Simulation summary

TaGe2 [P6222]
functional: r2SCAN+rVV10
density: 11.36 g/cm³
energy above competing phases: -12 meV/atom
cohesive energy: 5.73 eV/atom
states at Fermi level: 0.39 per eV per atom
observed: density = 11.392 g/cm³ (CrSi2 type, X-ray density)

O3-NaRhO2 [R-3m]
functional: DFT-LDA
remark: doubtful
mean electron effective mass: 0.86 electron masses

trigonal HfSiC₂ [P3m1], (0001) biaxial strain, ε = +1.6%
functional: HSE06@PBE
theoretical band gap: 2.28 eV

fluorite-type SrCl₂, (110) biaxial strain, ε = +1%
functional: DFT (PBE)
theoretical band gap: 5.39 eV
observed: unstrained SrCl2 (Fm-3m): band gap = 7.5 eV (Cl K and L2)

tetragonal ScHfSi [I4/mmm]
functional: DFT (PBE)
density: 6.96 g/cm³
energy above competing phases: 144 meV/atom
cohesive energy: 5.60 eV/atom
states at Fermi level: 1.13 per eV per atom

rhombohedral NaScS₂ [R3̄m]
functional: DFT (PBEsol)
volume: 19.7 Å³ per atom

cubic Ca₃GdBi₃ [P2₁3]
functional: r2SCAN meta-GGA
formation energy: -1.08 eV per atom

tetragonal Pb₂ZrTiO₆ [I4mm]
functional: r2SCANh
theoretical least direct gap: 3.86 eV
density: 8.00 g/cm³
energy above competing phases: 35 meV/atom

hexagonal PON [P6̄2c]
functional: DFT (PBEsol)
density: 2.29 g/cm³

tetragonal Al₂BAs₃ [I4̄m2]
functional: DFT-LDA
volume: 19.2 Å³ per atom

CsCl-type ZrOs
functional: DFT (PBEsol)
density: 13.65 g/cm³
mean distance to the nearest neighbour: 2.812 Å
lattice constant a: 3.247 Å
mean distance from the Zr site to its 8 nearest neighbours: 2.812 Å
observed: a = 3.263 Å (diffraction)

tetragonal NbZr₂CN₂ [I4mm]
functional: DFT (PBEsol)
bulk modulus: 274 GPa

hexagonal GeCl [P6₃/mmc]
functional: HSE06 with spin-orbit coupling
excess of the least direct gap over the band gap by HSE06 with spin-orbit coupling: 0.00 eV
narrowing of HSE06's band gap by spin-orbit coupling: 0.09 eV

tetragonal BNO₄ [I4̄]
functional: DFT (PBEsol)
lowest optical phonon at the zone centre (negative if imaginary): 304.9 cm⁻¹
mean lattice thermal conductivity at 300 K: 73.91 W/(m K)
lattice thermal conductivity across the c axis at 300 K: 73.30 W/(m K)
lattice thermal conductivity along the c axis at 300 K: 75.14 W/(m K)
mean lattice thermal conductivity at 300 K with a single isotope of each element: 74.53 W/(m K)

α-SnSe
functional: r2SCAN meta-GGA
density-of-states mass of the electrons: 0.42 mₑ
electron mass in the lightest direction: 0.15 mₑ
electron mass in the heaviest direction: 0.28 mₑ
electrons' distance to the next band at their edge: 0.77 eV
density-of-states mass of the holes: 0.58 mₑ
hole mass in the lightest direction: 0.20 mₑ
observed: hole mass = 0.15 m_e (orthorhombic, density-of-states)

orthorhombic CS₂ [Cmce]
functional: r2SCAN+D4
volume: 26.1 Å³ per atom